Computed values

With LDA, we obtain for a sheet of InGaSe2 (P-3m1) (3 layers) a cleaving energy of 0.15 J/m2.
Calculations on MgCN2 (R-3m) with PBEsol yield a bulk modulus B of 104 GPa.
With r2SCAN, we obtain for silver tetraiodomercurate (#4) a formation energy of -0.32 eV/atom.
Calculations on CuMnOF2 (#2) with r2SCAN+rVV10 yield a crystal density of 4.90 g/cm³, a formation energy with respect to competing phases of 91 meV/atom and an atomization energy per atom of 4.42 eV/atom.
With PBE, we obtain for the (001) surface of B33 ZrNi (Cmcm) (8.1 Å film) a ⟨d_NN⟩ of 2.576 Å, an extent of the slab's atomic coordinates along the surface normal of 5.953 Å and a minimum nearest-neighbour distance of 2.565 Å.
With PBEsol, we obtain for Heusler ZrCu2Al a formation energy of -0.38 eV/atom.
Calculations on KNbMoO6 (P1) with r2SCAN with independent particles and HSE06's gap, where absorption reaches 1 per μm (remark: by direct transitions alone, 0.52 eV above the indirect gap) yield an optical absorption edge taken at α = 1 μm⁻¹ of 3.89 eV.
Calculations on a two-dimensional (2D) nanosheet of 14H-cadmium iodide (3-layer slab) with PBE+D3(BJ) yield a cleaving energy of 0.22 J/m2.
Calculations on PbAu2SeS (P212121) with r2SCAN+rVV10 yield a crystal density of 9.63 g/cm³, a formation energy with respect to competing phases of 37 meV/atom and an atomization energy per atom of 3.57 eV/atom.
With r2SCAN, we obtain for NaP (P21/c) a calculated energy gap of 1.21 eV.
With PET-OMAD-S (machine-learned potential), we obtain for potassium tetrabromoplatinate(II) (#123) a c44 of 5.87 GPa, a Poisson's ratio from the Hill-averaged bulk and shear moduli of 0.257, a polycrystalline longitudinal sound velocity of 2.211 km s⁻¹, a speed of sound (shear waves, polycrystal) of 1.264 km s⁻¹ and a θ_D from the mean sound velocity of 130.2 K.
With PBEsol, we obtain for MgHgZnTe3 (#44) (+2% [010] uniaxial strain, lateral dimensions fixed) a hole effective mass m_h* harmonically averaged over directions of 0.158 m0, a strain energy of 2.484 meV/atom and a σ_uniaxial (tensile > 0) of 1.327 GPa.
Calculations on Li2SiN2 (I4/mmm) with HSE06 yield a calculated direct gap E_g,dir of 2.780 eV.
Calculations on Fe9Co4Si3 (#225) (double counting: fixed, kelvin: 600) with PBEsol+DMFT at 600 K with a fixed double counting, paramagnetic yield a PM-state E_gap (DMFT) of 0.0 eV, a largest persistent on-site moment along one axis in the paramagnetic DMFT solution of 2.4 μB and a largest DMFT instantaneous on-site magnetic moment (z component) of 2.70 μB.
With HSE06, we obtain for KPH2 (Imm2) a calculated energy gap of 3.04 eV.
Calculations on B2 ScAg with r2SCAN yield a mean density of states in a window of roughly ±0.2 eV centred on E_F of 0.704 states/eV per atom and a mean Fermi velocity ⟨v_F⟩ of 5.290 10⁵ m/s.
Calculations on β-tin (#141) (2 GPa) with LDA+SOC yield a mean density of states in a window of roughly ±0.2 eV centred on E_F of 0.434 states/eV per atom and a mean Fermi velocity ⟨v_F⟩ of 13.18 10⁵ m/s.
With LDA, we obtain for Ti3AlC (Pm-3m) a mean density of states in a window of roughly ±0.2 eV centred on E_F of 0.567 states/eV per atom.
Calculations on Rb2Hg(TeO3)2 (R-3m) with r2SCAN+rVV10 yield a net magnetization of 0.00 μB per atom.
Calculations on rock-salt strontium selenide (#225) with LDA yield a V/N of 28.7 Å³ per atom. As measured, it has a volume of 30.23 Å³/atom (diffraction).
Calculations on Li2O (Fm-3m) (+0.75% shear strain between [001] and [110]) with PBEsol (remark: doubtful) yield an average lattice thermal conductivity at 300 K of 19.31 W m-1 K-1 and an isotropic average of the lattice thermal conductivity tensor at 300 K in the absence of isotopic disorder of 19.88 W m-1 K-1.
Calculations on LaSe (Fm-3m) (on the lattice of LaTe) with PBEsol yield a calculated energy gap of 0.00 eV. Measurements on unstrained LaSe (NaCl type, Fm-3m) find a band gap of 0 eV (a metal, no gap).
With PBEsol, we obtain for ordered Al0.75Ga0.25P (#215) (+1.5% [001] uniaxial strain, lateral dimensions fixed) a low-frequency dielectric constant of 11.2.
Calculations on LiPtAl2 (#225) with PBE yield a crystal density of 7.53 g/cm³, a formation energy with respect to competing phases of -114 meV/atom, an atomization energy per atom of 4.32 eV/atom and a density of states at the Fermi level of 0.25 per eV per atom.